Formula; Symmetry; Case; observed; Functional; Atomic volume [Å³ per atom]
In4NPAs2; No. 115; -; -; GGA-PBEsol; 24
CuMnGaSe3; I-42d; -; -; r²SCAN+rVV10; 22
Sr2CuO2Br; R-3m; -; volume 22.21 Å³/atom (diffraction); r²SCAN; 22
YRuIrSi2; No. 119; -; -; r²SCAN; 16
CaAl; Pmmn; -; -; r²SCAN; 26
Zn2FeF6; C2/m; -; -; r²SCAN+U; 12
MnCoAl5; No. 123; -; -; r²SCAN; 15
TiTeSe2S2; P-1; +2.4% biaxial strain in the (100) plane; -; optPBE-vdW; 26